At the DFT (PBEsol) level, YGaO3 (space group R32, rhombohedral) (remark: doubtful) shows a harmonic average of the effective mass of holes over crystal directions of 1.998 m_0.
According to r²SCAN+rVV10, Mg3InTe4 (space group I-42m, tetragonal) has an unscreened Drude plasma frequency ħω_p of 1.82 eV, a smallest eigenvalue of the unscreened plasma frequency tensor of 0.60 eV, a lowest plasmon energy ħω_pl of 0.83 eV, an interband absorption edge of 1.35 eV, an energy width of the transparent range above the plasmon of 0.52 eV and an absorptance averaged over the solar spectrum in the opaque limit of 77 %.
At the r²SCAN+rVV10 level, a neutral V_{Se} center in clausthalite (PbSe) (Se-rich conditions) shows an energy of formation of 2.6 eV.
According to r²SCAN with HSE06 band edges, an O_{N} center in Sr3GaN3 (space group P6_3/m, hexagonal) (growth conditions most conducive to defect formation) (remark: further charges may be stable) has a defect formation energy of the 0 charge state for EF at the valence band edge of 0.72 eV.
According to DFT (PBEsol), Au substituting for Pd (next to 8 Pd and 4 Ta) in TaPd7 (space group C2/m) (1 in 28) has a density of states within about 0.4 eV of the Fermi energy of 0.578 states/eV per atom.
At the DFT (r2SCAN) level, Fe–Co–B–P amorphous alloy (64 at.% Fe, 18 at.% Co, 10 at.% B and 8 at.% P) (remark: a learned potential made the glass) shows a mass density ρm of 7.49 g/cm^3.
At the hybrid DFT (HSE06) level, the (010) surface plane of K2MnP2S6 (space group P2_1/c, monoclinic) (K termination above S, from the bulk band edges) shows a surface ionization potential (IP) of 5.1 eV.
At the DFT (r2SCAN) level, Na2TiSi4O11·2H2O (space group P4212) shows a bulk modulus K of 52 GPa.
According to optPBE-vdW, CGe2Si5 (space group R3m, rhombohedral) has an enthalpy of formation of 0.3 eV/atom.
According to r²SCAN+rVV10 with HSE06 band edges, the Ba2ZrS4 (001) (I4/mmm)/Al2O3 (01-12) (R-3c) heterojunction has a valence band lineup (Ba2ZrS4 measured from Al2O3) of 2.21 eV and a conduction band lineup (Ba2ZrS4 measured from Al2O3) of -4.63 eV.
According to hybrid DFT (HSE06), CsCmO2 (space group P6_3/mmc, hexagonal) has a calculated direct gap Eg^dir of 3.43 eV and a calculated band-gap energy (incl. SOC) of 2.95 eV.
Experimentally, unstrained MoSi2 (I4/mmm) has a volume of 13.42 Å³/atom (diffraction). At the DFT (PBEsol) level, β-MoSi2 (space group P6222) (+1.2% biaxial strain in the (10-10) plane) shows a cell volume per atom of 13 Å^3/atom.
According to DFT (r2SCAN), RbTlCaF4 (space group I4mm, tetragonal) has a distance between the nearest calcium and fluorine atoms of 2.21 angstrom, a distance between the nearest thallium and fluorine atoms of 2.54 angstrom and a distance between the nearest rubidium and fluorine atoms of 2.69 angstrom.
According to r²SCAN+rVV10 and r²SCAN, InPSe3S (space group P1, triclinic) (remark: signs depend on the cell's orientation) has a piezoelectric coefficient e31 of 0.14 C/m2, a piezoelectric coefficient e32 of -0.18 C/m2, a piezoelectric coefficient e33 of -0.05 C/m2, a piezoelectric coefficient e34 of 0.01 C/m2, a piezoelectric coefficient e35 of 0.05 C/m2 and a piezoelectric coefficient e36 of -0.16 C/m2.
At the GFN1-xTB (tight binding) level, NbMo3Se7Te (space group P3m1, trigonal) (-2% equibiaxial strain in (0001)) shows a cell volume per atom of 19 Å^3/atom.
At the DFT (r2SCAN) level, ScAu6In (space group C2/m, monoclinic) shows a closest Au–Au contact distance of 2.89 angstrom, a distance between the nearest gold and indium atoms of 2.90 angstrom and a distance between the nearest scandium and gold atoms of 2.90 angstrom.